Formula & Space group & Case & Theory & Result & expt. \\
\hline
NiAs-type magnesium sulphide & P63/mmc & - & PET-OMat-S (machine-learned potential) & lowest Γ-point phonon frequency excluding acoustic modes (imaginary reported as negative) 161.4 1/cm & - \\
NiSi3P4 & I-42m & -1.5% biaxial strain in the (001) plane & PBEsol & lowest Γ-point phonon frequency excluding acoustic modes (imaginary reported as negative) 127.9 1/cm; κ_l,avg (300 K) 35.19 W/m·K; in-plane (⊥ c) lattice thermal conductivity at 300 K 35.71 W/m·K; c-axis lattice thermal conductivity at 300 K 34.16 W/m·K; κ_l,avg (300 K, no isotope scattering) 36.31 W/m·K & unstrained NiSi3P4 (I-42m): thermal conductivity = 10 W/(m K) (polycrystal, 300 K, PPMS thermal transport option) \\
Ti2S3Se & P3m1 & - & PBE+D3(BJ) & lowest Γ-point phonon frequency excluding acoustic modes (imaginary reported as negative) 43.32 1/cm & - \\
ScAg2 & I4/mmm & - & PBE & lowest Γ-point phonon frequency excluding acoustic modes (imaginary reported as negative) 119.4 1/cm & - \\
WVC2 & P-6m2 & - & PBEsol & lowest Γ-point phonon frequency excluding acoustic modes (imaginary reported as negative) 203.4 1/cm; phonon-limited basal-plane resistivity at 300 K 33.89 μΩ cm; c-axis ρ_e-ph at 300 K 67.92 μΩ cm; λ_ep 0.708; electronic mean free path ℓ at 300 K 2.865 nm & - \\
KNO3 & R3m & at 8 GPa & PBEsol & lowest Γ-point phonon frequency excluding acoustic modes (imaginary reported as negative) 173.3 1/cm; κ_l,avg (300 K) 2.388 W/m·K; in-plane (⊥ c) lattice thermal conductivity at 300 K 2.734 W/m·K; κ_l,avg (300 K, no isotope scattering) 2.389 W/m·K & KNO3 (Pnma) at ambient pressure: thermal conductivity = 2.1 W/(m K) (polycrystal, 273 K, pressed at 8000 atm), thermal conductivity = 2.1 W/(m K) (273 K, sample pressed at 8000 atm) \\
α-titanium & P63/mmc & - & WC & lowest Γ-point phonon frequency excluding acoustic modes (imaginary reported as negative) 119.5 1/cm & - \\
RuAgCu2 & I-4m2 & - & MACE-MPA-0 (machine-learned potential) & lowest Γ-point phonon frequency excluding acoustic modes (imaginary reported as negative) 132.2 1/cm & - \\
TiMoSi & I41md & - & PBEsol & lowest Γ-point phonon frequency excluding acoustic modes (imaginary reported as negative) -126.0 1/cm & - \\
RhCuAl2 & Fm-3m & - & PBE & lowest Γ-point phonon frequency excluding acoustic modes (imaginary reported as negative) 126.7 1/cm & - \\
Na3As-type sodium phosphide & - & - & PET-MAD-S 1.6 (machine-learned potential) & lowest Γ-point phonon frequency excluding acoustic modes (imaginary reported as negative) 28.36 1/cm & - \\
Ge2Y2Te5 & P-3m1 & +0.75% biaxial strain in the (0001) plane & rVV10 & lowest Γ-point phonon frequency excluding acoustic modes (imaginary reported as negative) -51.44 1/cm & - \\
HfTi2C2N & P-3m1 & - & PET-OMat-S (machine-learned potential) & lowest Γ-point phonon frequency excluding acoustic modes (imaginary reported as negative) 157.5 1/cm & - \\
magnesium silicide (Mg2Si) & Fm-3m & - & r²SCAN & lowest Γ-point phonon frequency excluding acoustic modes (imaginary reported as negative) 266.5 1/cm & - \\
YPt2Sn & Fm-3m & - & LDA & lowest Γ-point phonon frequency excluding acoustic modes (imaginary reported as negative) 41.25 1/cm & - \\
Al2AsSb & P-4m2 & - & PET-OMat-S (machine-learned potential) & lowest Γ-point phonon frequency excluding acoustic modes (imaginary reported as negative) 77.26 1/cm & - \\
rutile zinc difluoride & P42/mnm & - & PBEsol & lowest Γ-point phonon frequency excluding acoustic modes (imaginary reported as negative) 56.39 1/cm; κ_l,avg (300 K) 7.503 W/m·K; in-plane (⊥ c) lattice thermal conductivity at 300 K 6.614 W/m·K; c-axis lattice thermal conductivity at 300 K 9.279 W/m·K; κ_l,avg (300 K, no isotope scattering) 7.577 W/m·K & - \\
cuprite-type argentous oxide & - & at 6 GPa & PBEsol & lowest Γ-point phonon frequency excluding acoustic modes (imaginary reported as negative) 41.83 1/cm & - \\
wurtzite silicon carbide & - & at 1.5 GPa & Vashishta (force field) & lowest Γ-point phonon frequency excluding acoustic modes (imaginary reported as negative) 262.8 1/cm & - \\
In3STe2 & P-3m1 & - & PBEsol & lowest Γ-point phonon frequency excluding acoustic modes (imaginary reported as negative) 60.69 1/cm & - \\
GaAlSb2 & R-3m & - & PET-OMAD-S (machine-learned potential) & lowest Γ-point phonon frequency excluding acoustic modes (imaginary reported as negative) 68.99 1/cm & - \\
In4Te2SeS & P3m1 & - & MACE-MPA-0+D3(BJ) (machine-learned potential) & lowest Γ-point phonon frequency excluding acoustic modes (imaginary reported as negative) 14.62 1/cm & - \\
K4CdSb2 & R-3m & - & LDA & lowest Γ-point phonon frequency excluding acoustic modes (imaginary reported as negative) 24.34 1/cm & - \\
PbSiP2 & P3m1 & at 4 GPa & PBE+D3(BJ) & lowest Γ-point phonon frequency excluding acoustic modes (imaginary reported as negative) 39.30 1/cm & - \\